DFT results

formula & space group & system & method & result & expt. \\
\hline
SnGe3Te4 & Pmn21, #31 & - & r2SCAN+rVV10 & dE_g/dP -203 meV/GPa; computed ∂Eg/∂(ln V) 6.37 eV; computed direct band gap deformation potential ∂Eg,dir/∂ln V 6.44 eV; bulk modulus under hydrostatic loading 31.4 GPa & SnGe3Te4 (alloy, R3m): bulk modulus = 34 GPa (resonant ultrasound spectroscopy at room temperature) \\
SnBi2CaO8 & Cmmm, #65 & tin-119 Mössbauer spectra & DFT (r2SCAN) & Sn isomer shift relative to CaSnO3 or SnO2 0.09 mm/s; electric quadrupole splitting at the tin nucleus -0.88 mm/s; principal EFG component Vzz at the Sn site 10.5 ×10²¹ V/m²; EFG asymmetry parameter η at the Sn site 0.18 & - \\
BaB2F8 & C2/m, #12 & point defect Va_B & r2SCAN with HSE06 band edges & ZPL (h⁺ capture at q = -3) 5.86 eV; E_rel (h⁺ capture at q = -3) 1.93 eV; mean phonon energy Eph for capture of a hole by the -3 charge state 30 meV; S (Huang–Rhys, lower bound) for h⁺ capture at q = -3 64.9; classical barrier height Eb for nonradiative h⁺ capture at q = -3 2.00 eV; peak emission energy Eem for hole capture at charge -3 (if radiative) 3.93 eV & - \\
Mn & R-3m, #166 & at 5 gigapascals & MEAM (force field) & average volume per atom 12.1 A^3/atom & Mn (I-43m) at ambient pressure: volume = 12.21 Å³/atom (298 K, diffraction) \\
Nb4BiKO4F16 & Pnn2, #34 & - & r2SCANh & magnetization M 0.00 μB/atom & - \\
BaMo4N6 & Pmm2 & - & DFT (r2SCAN) & average volume per atom 12.5 A^3/atom & - \\
ZnMn3 & P4/mmm, #123 & - & DFT (r2SCAN) & Mn 3d projected DOS at the Fermi level (states/eV per Mn atom) 0.50; Zn 3d projected DOS at the Fermi level (states/eV per Zn atom) 0.010 & - \\
AgBO2 & I-42d, #122 & - & DFT (r2SCAN) & phonon frequency ω of the mode with the highest Raman intensity 428 cm^-1; integrated intensity of the strongest Raman line as a percentage of the total 49; Raman efficiency of the strongest peak 45 ×10⁻⁹ per cm per sr; sum of the scattering efficiencies of all Raman lines 90 ×10⁻⁹ per cm per sr; mean optical dielectric constant 4.31 & - \\